First-principles data

Q: What does HSE06 give for Cd2MgS4Zn in P-42m, tetragonal (in the MgCd2ZnSe4 lattice)?
A: The calculated band gap is 2.38 eV.

Q: What does HSE06 give for Ag2CrSe2F in Pmmn?
A: The calculated band gap is 0.46 eV.

Task: estimate the r2SCAN+rVV10 result for AsAt3Zn3 in Pm, monoclinic.
Answer: calculated band gap 1.43 eV

Q: What does r²SCAN give for a (1 1 0) slab of Mg2PdSc in F-43m, cubic (9.4 Å slab)?
A: The calculated band gap is 0.00 eV.

Q: What does optB88-vdW give for BiSSbTe2 in Cm, monoclinic?
A: The calculated band gap is 0.59 eV.

Task: estimate the optB88-vdW result for As3GaIn3P in P3m1, trigonal.
Answer: calculated band gap 0.00 eV

Q: What does r2SCAN+D3(BJ) give for CdGeSeTe in P3m1, trigonal?
A: The calculated band gap is 0.00 eV.

Task: estimate the DD-r2SCANH with spin-orbit coupling result for AgInO8W2 in P2/c, monoclinic.
Answer: calculated band gap 3.96 eV
When AgInO8W2 (P2/c) is measured, the band gap is 3.12 eV (nanostructure, UV-vis diffuse reflectance).

Task: estimate the TPSSh result for AgSe2Y in C2/m, monoclinic (-1.5% (100) biaxial strain).
Answer: calculated band gap 2.29 eV

Task: estimate the LDA result for HfMg6O8 in Fm-3m, cubic.
Answer: calculated band gap 4.37 eV

Task: estimate the PBE0 result for Ag3P11 in Cm.
Answer: calculated band gap 2.17 eV

Task: estimate the HISS result for a (1 0 0) slab of Ag2GeMgS4 in I-4, tetragonal (11.3 Å slab).
Answer: calculated band gap 2.82 eV

Task: estimate the r²SCAN result for YIr2In in P63/mmc (on the lattice of YNi2In).
Answer: calculated band gap 0.00 eV

Task: estimate the HSE06 result for SiTe2 in P21/c, monoclinic.
Answer: calculated band gap 1.35 eV

Task: estimate the N12-SX result for Cs2MoOBr5 in I4mm (+1.5% biaxial strain in the (001) plane).
Answer: calculated band gap 2.30 eV

Q: What does HSE06 give for ordered Hf0.5Zr0.5O2 in Pc, monoclinic?
A: The calculated band gap is 5.70 eV.

Task: estimate the OFR2 result for the (100) surface of ramsdellite TiO2 in Pnma (18.8 Å film).
Answer: calculated band gap 2.75 eV
When bulk TiO2 (anatase, I41/amd) is measured, the band gap is 3.2 eV (bulk value).

Q: What does SG4 give for Ag2HgGeSe2Te2 in Fmm2 (-3% uniaxial strain along [100])?
A: The calculated band gap is 0.00 eV.

Task: estimate the r²SCAN result for BBe2F2O3Rb in R-3c, rhombohedral.
Answer: calculated band gap 6.74 eV
As measured, BBe2F2O3Rb (R32) has an optical gap of 8.18 eV (UV absorption edge).

Q: What does HSE06 give for CaCrO8Pa2 in Cmmm, orthorhombic?
A: The calculated band gap is 2.24 eV.

Task: estimate the HSE06 result for FeNiPt3 in C2/c, monoclinic.
Answer: calculated band gap 0.00 eV

Task: estimate the DD-PBE0 result for 15R-CSi in R3m, rhombohedral.
Answer: calculated band gap 2.93 eV
Experiment gives it a band gap of 2.9 eV (15R, 300 K).

Task: estimate the PBEsol result for HfO6Pb2Zr in R3, rhombohedral.
Answer: calculated band gap 2.90 eV

Q: What does HSE06 give for CaCu2O4 in Pbcm, orthorhombic?
A: The calculated band gap is 2.16 eV.